Simulation summary

melt-quenched amorphous SiC0.493 (2.352 g/cm3) by r2SCAN+rVV10 (remark: a learned potential made the glass) => harmonic heat capacity (100 K) 0.229 J/(g K), harmonic heat capacity (150 K) 0.405 J/(g K), harmonic heat capacity (200 K) 0.552 J/(g K), harmonic heat capacity (250 K) 0.667 J/(g K), harmonic heat capacity (300 K) 0.754 J/(g K), harmonic heat capacity (400 K) 0.870 J/(g K)
VPO5 (vanadyl phosphate) [P42/mbc], -1% axial strain in the [001] direction by PET-MAD-S 1.6 (machine-learned potential) => volume 13.0 Å³/atom; vs experiment: unstrained VPO5 (Pnma): volume = 11.87 Å³/atom (diffraction)
Ba2UCuS6 [Fm-3m] by SevenNet-l3i5 (machine-learned potential) => bulk modulus 64 GPa
MnHf8Te6 [Pmmn] by r²SCAN => volume 25.2 Å³/atom